Computed values

| Crystal | Symmetry | Theory | Result | measured |
|---|---|---|---|---|
| FeAs2 | Pnnm | DFT-r2SCAN | electron density of states mass 2.4 m_e; effective density of conduction states at 300 K 9.6e+19 per cm³; distance to the next conduction band 0.33 eV; hole mass 2.0 m_e; hole density of states mass 6.9 m_e; effective density of valence states at 300 K 4.6e+20 per cm³ | - |
| Ba2Sr6MnTi7O22 | Cmm2 | r2SCAN+U | electron density of states mass 2.7 m_e; effective density of conduction states at 300 K 1.1e+20 per cm³; distance to the next conduction band of its spin 0.00 eV; hole mass 34 m_e; hole density of states mass 13 m_e; effective density of valence states at 300 K 1.1e+21 per cm³ | - |
| BS | R3m | r2SCAN+rVV10 | electron density of states mass 4.2 m_e; effective density of conduction states at 300 K 2.1e+20 per cm³; distance to the next conduction band 0.68 eV; hole mass 0.64 m_e; hole density of states mass 1.2 m_e; effective density of valence states at 300 K 3.2e+19 per cm³ | hole mass = 0.93 m_e (in the basal plane, 295 K, micro-ARPES) |
| Ca4GeS5 | I4 | DFT-r2SCAN | electron density of states mass 0.90 m_e; effective density of conduction states at 300 K 2.1e+19 per cm³; distance to the next conduction band 0.49 eV; hole mass 0.90 m_e; hole density of states mass 3.4 m_e; effective density of valence states at 300 K 1.6e+20 per cm³ | - |
| Na2CdF4 | Pbam | DFT-r2SCAN | electron density of states mass 0.56 m_e; effective density of conduction states at 300 K 1.1e+19 per cm³; distance to the next conduction band 1.24 eV; hole mass 6.9 m_e; hole density of states mass 7.0 m_e; effective density of valence states at 300 K 4.6e+20 per cm³ | - |
| CsYSiO4 | P21/m | DFT-r2SCAN | electron density of states mass 0.52 m_e; effective density of conduction states at 300 K 9.4e+18 per cm³; distance to the next conduction band 0.76 eV; hole mass 4.5 m_e; hole density of states mass 7.3 m_e; effective density of valence states at 300 K 5e+20 per cm³ | - |
| Li2AgBiCl6 | R3 | DFT-r2SCAN | electron density of states mass 0.95 m_e; effective density of conduction states at 300 K 2.3e+19 per cm³; distance to the next conduction band 0.79 eV; hole mass 4.4 m_e; hole density of states mass 8.5 m_e; effective density of valence states at 300 K 6.2e+20 per cm³ | - |
| Na2AgZrF8 | Cmmm | DFT-r2SCAN | electron density of states mass 19 m_e; effective density of conduction states at 300 K 2.1e+21 per cm³; distance to the next conduction band of its spin 3.97 eV; hole mass 31 m_e; hole density of states mass 19 m_e; effective density of valence states at 300 K 2e+21 per cm³ | - |